Computed values

HSE12s predicts that tetragonal PdNiGe [P4/nmm, No. 129] (biaxial ε∥ = +1.5%, (110) plane) has a volume per atom of 13.5 Å3/atom.

DFT-r2SCAN predicts that half-Heusler HfNiSn [F-43m, No. 216] has a volume per atom of 18.7 Å3/atom. As measured, HfNiSn (F-43m) has a volume of 18.76 Å³/atom (diffraction).

DFT-r2SCAN predicts that tetragonal LaRh2B2N [I4/mmm, No. 139] has a volume per atom of 12.6 Å3/atom.

DFT-r2SCAN gives AlB2-type ScB2 [P6/mmm] a volume per atom of 10.1 Å3/atom. In experiments on ScB2 (P6/mmm), the volume is 10.08 Å³/atom (diffraction).

DFT-r2SCAN predicts that NiRhAu2 [P4mm] has a volume per atom of 15.0 Å3/atom.

PET-MAD-S 1.6+D3(BJ) (machine-learned potential) predicts that tetragonal AlN [P4_2/mnm, No. 136] (biaxial ε∥ = -1%, (110) plane) has a volume per atom of 10.6 Å3/atom. In experiments on unstrained AlN (P63mc), the volume is 10.43 Å³/atom (diffraction).

DFT-r2SCAN gives rhombohedral Hf3Zr3NbN8 [R-3m, No. 166] a volume per atom of 12.2 Å3/atom.

DFT-PBEsol predicts that tetragonal HfAu4 [I4/m, No. 87] has a volume per atom of 17.4 Å3/atom.

DFT-r2SCAN gives La2Cu2O5 [C2/m] a volume per atom of 14.1 Å3/atom. Experimentally, La2Cu2O5 (Pbam) has a volume of 12.52 Å³/atom (296 K, diffraction).

r²SCAN+D3(BJ) gives β-acetonitrile (C2H3N) [Cmc2_1, No. 36] a volume per atom of 9.5 Å3/atom. In experiments on C2H3N (Cmc21), the volume is 10.74 Å³/atom (206 K, diffraction).

PET-OMAD-S (machine-learned potential) gives tetragonal Ta4C [I4_1/amd, No. 141] a volume per atom of 15.3 Å3/atom.

DFT-r2SCAN predicts that tetragonal Sc2RuInC [P4/mmm, No. 123] has a volume per atom of 16.6 Å3/atom.

r²SCAN+rVV10 gives monoclinic CsHg2Br5 [P2_1/m, No. 11] a volume per atom of 33.7 Å3/atom. In experiments on CsHg2Br5 (P21/m), the volume is 35.19 Å³/atom (diffraction).

MACE-MPA-0 (machine-learned potential) predicts that hexagonal TiNbMo2N4 [P-6m2, No. 187] has a volume per atom of 10.2 Å3/atom.

r²SCANh predicts that KBa16Cu15O24 [Cm] has a volume per atom of 21.1 Å3/atom.

PET-OMAD-S (machine-learned potential) predicts that orthorhombic B5N3PAs [Imm2, No. 44] (biaxial ε∥ = +1.5%, (100) plane) has a volume per atom of 8.4 Å3/atom.

SCAN gives V6N [P-31m] a volume per atom of 12.3 Å3/atom.

SevenNet-0+D3(BJ) (machine-learned potential) predicts that rhombohedral ZnSb2Te [R3m, No. 160] has a volume per atom of 31.1 Å3/atom.

DFT-r2SCAN gives orthorhombic Al3GaSb2Bi2 [Fmm2, No. 42] (uniaxial strain ε = -1% along [010]) a volume per atom of 30.5 Å3/atom.

DFT (LDA) gives rhombohedral PtAgF6 [R-3, No. 148] (pressure: 12 GPa) a volume per atom of 10.8 Å3/atom.

DFT-r2SCAN gives monoclinic Pd3Sb2Se2 [C2/m, No. 12] a volume per atom of 21.2 Å3/atom.

DFT-r2SCAN gives hexagonal Hf2TiSnB4 [P-6m2, No. 187] a volume per atom of 12.2 Å3/atom.

DFT-PBEsol gives rhombohedral MgCdZnS3 [R3m, No. 160] (uniaxial strain ε = +2% along [11-20]) a volume per atom of 22.2 Å3/atom.

DFT-r2SCAN predicts that orthorhombic MnCoAs2 [Pmc2_1, No. 26] has a volume per atom of 14.7 Å3/atom.

DFT-r2SCAN predicts that monoclinic Hf2Pt3Zn2 [C2/m, No. 12] has a volume per atom of 17.1 Å3/atom.

DFT-PBEsol gives L12 TiPd3 (biaxial ε∥ = -2.4%, (111) plane) a volume per atom of 14.0 Å3/atom. In experiments on unstrained TiPd3 (Pm-3m), the volume is 13.94 Å³/atom (diffraction).

r²SCAN+U predicts that monoclinic NaMnSi2O6 [C2/c, No. 15] has a volume per atom of 10.6 Å3/atom. Experimentally, NaMnSi2O6 (C2/c) has a volume of 10.60 Å³/atom (diffraction).

MACE-MPA-0 (machine-learned potential) predicts that tetragonal Cs2CaCl2I2 [I4/mmm, No. 139] (uniaxial strain ε = +1.5% along [100]) has a volume per atom of 42.5 Å3/atom.

DFT-r2SCAN gives monoclinic Ti2V4MoWSi4 [Cm, No. 8] a volume per atom of 13.9 Å3/atom.

PET-OMAD-S (machine-learned potential) predicts that hexagonal Ta5AlC2 [P-6m2, No. 187] has a volume per atom of 14.5 Å3/atom.

DFT-HSE06 predicts that orthorhombic Cr2WCo5 [Cmmm, No. 65] (remark: doubtful: the cell isn't fully relaxed) has a volume per atom of 13.0 Å3/atom.

DFT-r2SCAN predicts that Ti9PbSi2C6 [R3m] has a volume per atom of 12.6 Å3/atom.